| compound | space group | case | theory | remark | result | measured |
|---|---|---|---|---|---|---|
| Mg2VO3 | P-3m1 | 600 K | r²SCAN+U | - | lattice thermal conductivity 14 W/(m K); isotopically pure lattice thermal conductivity 14 W/(m K); lattice thermal conductivity in 100 nm grains 11 W/(m K); lattice thermal diffusivity 3.4 mm²/s; isochoric heat capacity 4.03 MJ/(m³ K); heat capacity weighted anharmonic linewidth percent of frequency 1.6 | - |
| Lu(OH)2Cl | P21/m | free holes | r²SCAN with spin–orbit coupling | - | Seebeck coefficient at 300 K (doping 1e+18 per cm³) 593 μV/K; Seebeck coefficient at 300 K (doping 1e+19 per cm³) 396 μV/K; Seebeck coefficient at 300 K (doping 1e+20 per cm³) 210 μV/K; Seebeck coefficient at 300 K (doping 1e+21 per cm³) 77 μV/K | - |
| černýite (Cu2CdSnS4) | - | migration of the Cu interstitial, ion charge: 1, path: the easiest | r²SCAN on a learned potential's paths | - | migration barrier 0.10 eV | - |
| CsTlSc2Br8 | R-3 | - | r²SCAN+rVV10 shifted to the HSE06 gap | - | refractive index at 589 nm (across c) 1.88; refractive index at 589 nm (along c) 1.87 | - |
| CaNi3P2 | C2/m | - | DFT (r2SCAN) | - | elastic constant (C46) 7.6 GPa | - |
| PdFe8 | I4/mmm | - | PBEsol+DMFT | - | largest lasting moment of a d shell in the paramagnet 2.165 μB; largest instantaneous moment of a d shell 2.553 μB | - |
| Co3RhPt12 | P4/mmm | - | DFT (r2SCAN) | - | volume 14.6 Å³ per atom | - |
| Ag2HgSiSe2S2 | C2 | free holes | HSE06 with spin–orbit coupling | - | highest power factor over relaxation time (300 K) 9.4 ×10¹⁰ W/(m K² s); highest power factor over relaxation time (600 K) 27 ×10¹⁰ W/(m K² s); highest power factor over relaxation time (900 K) 42 ×10¹⁰ W/(m K² s) | - |
| PbFCl-type YSF | - | Mg dopant on an Y site, in the growth limit that most favours this defect | r²SCAN with HSE06 band edges | further charges may be stable | formation energy with Fermi level in mid gap 1.37 eV | - |
| Sr11Ag4In9 | Cmmm | - | DFT (r2SCAN) | - | density 5.42 g/cm³; energy above competing phases 33 meV/atom; cohesive energy 2.66 eV/atom; states at Fermi level 0.38 per eV per atom | - |
| LiCrP2Se6 | C2 | - | r²SCAN+rVV10 | - | electron mass within layers 3.7 m_e; electron density of states mass 2.7 m_e; effective density of conduction states at 300 K 1.1e+20 per cm³; distance to the next conduction band of its spin 0.22 eV; distance to the conduction bottom of the other spin 0.27 eV; hole mass 1.4 m_e | - |
| ordered Hg0.25Zn0.75O | Pmn21 | - | hybrid DFT (HSE06) | doubtful | computed widest gap near the Fermi level 1.230 eV | - |
| K3In(IO3)6 | P-1 | - | DFT (r2SCAN) | - | field gradient Vzz (In) 4.10 ×10²¹ V/m²; field gradient's asymmetry (In) 0.82; quadrupole coupling size (In) 76.5 MHz; highest NQR line (In) 12.0 MHz | - |
| LiCo2Rh | P3m1 | - | DFT (r2SCAN) | the magnetic order is undecided | largest atomic moment 2.04 μB; magnetisation 0.98 T; size of the spin polarisation at Fermi level 58 %; lead of parallel spins over the best other order 2 meV per magnetic atom | - |
| Cs2SrCd2S4 | C2/m | - | r²SCAN+rVV10 | - | electron mass (along b) 0.28 m_e; electron mass (at 6° from a) 0.31 m_e; electron mass (at 6° from the normal to the ab plane) 0.40 m_e | - |
| Ti2NbCo3 | Imma | (001) surface, 17.6 Å film | DFT (PBEsol) | - | density of states within about 0.2 eV of the Fermi level 0.840 states/eV per atom | - |
| Ba2Pb(TeO3)3 | P3 | (01-12) slab | r²SCAN+rVV10 | - | surface energy 0.44 J/m² | - |
| Y3O3S | R-3 | - | HSE06 with spin–orbit coupling | - | undoped conductivity over relaxation time (900 K) 0.0032 ×10¹⁸ per Ω m s | - |
| Cd5PbSSe5 | R3 | - | DFT (r2SCAN) | - | lowest optical phonon at the zone centre (negative if imaginary) 27.49 cm⁻¹ | - |
| Sr3Pd2Sb4 | C2/m | (010) surface, ending in Sr3Pd2Sb4 over Sr3Pd2Sb4 | r²SCAN+rVV10 | - | work function 3.73 eV | - |
| FrBiHgTe3 | Cmcm | - | r²SCAN+rVV10 | - | computed least direct gap 0.78 eV; computed band gap with spin-orbit coupling 0.22 eV; computed least direct gap with spin-orbit coupling 0.32 eV | - |
| Ta7WC4 | Pm | Mo dopant on a Ta site (site 5 of 7), substitution level 1/14 | hybrid DFT (HSE06) | - | substitution energy 1.11 eV | - |
| Ag4Au8In | Pmm2 | - | DFT (r2SCAN) | - | interband ε2 (0.5 eV) 103; interband ε2 (0.75 eV) 54; interband ε2 (1 eV) 36; interband ε2 (1.25 eV) 19; interband ε2 (1.5 eV) 12; interband ε2 (2 eV) 4.7 | - |
| Ba on CdSe(000-1) | - | - | DFT (r2SCAN) | - | interface energy -3.99 J/m² | - |
| Y8NiSe4S3 | R-3m | - | DFT (r2SCAN) | - | plasma frequency 2.50 eV; rms Fermi velocity 4.21 ×10⁵ m/s; resistivity times mean free path 36.9 ×10⁻¹⁶ Ω m²; lowest plasma frequency 2.44 eV; highest plasma frequency 2.62 eV; resistivity times mean free path along best axis 33.2 ×10⁻¹⁶ Ω m² | - |
| Ag6BrCl5 | P3m1 | - | r²SCAN+rVV10 | - | mean Bader basin volume (Ag) 22.1 Å³; mean Bader basin volume (Br) 30.6 Å³; mean Bader basin volume (Cl) 26.3 Å³ | - |
| Ba3Mn2TaO9 | C2/m | - | r²SCAN+U shifted to the HSE06 gap | - | onset of direct absorption at 10 per μm 1.88 eV; efficiency of an ideal solar cell 0.5 μm thick by direct absorption 26.8 % | - |
| CrV16O41 | Pmm2 | - | r²SCAN+U+rVV10 | - | hole mass (along c) 8.1 m_e; hole mass (along a) 10 m_e | - |
| BeSO4 | I-4 | at p = 4.5 GPa | PET-MAD-S 1.6 (machine-learned potential) | - | volume 10.4 Å³ per atom | BeSO4 (I-4) at ambient pressure: volume 11.59 Å³/atom (diffraction) |
| La2Rh5B4 | Fmmm | - | DFT (r2SCAN) | - | interband ε2 (3 eV) 12; interband ε2 (5 eV) 9.8 | - |
| Pt2Si on an AlN(0001) substrate | - | - | DFT (r2SCAN) | - | interface energy 1.98 J/m² | - |
| RbNa2Au3As2 | R-3m | 300 K | r²SCAN+rVV10 | - | median free path (heat carriers) 7.8 nm; median speed (heat carriers) 1.3 km/s; median lifetime (heat carriers) 6.2 ps | - |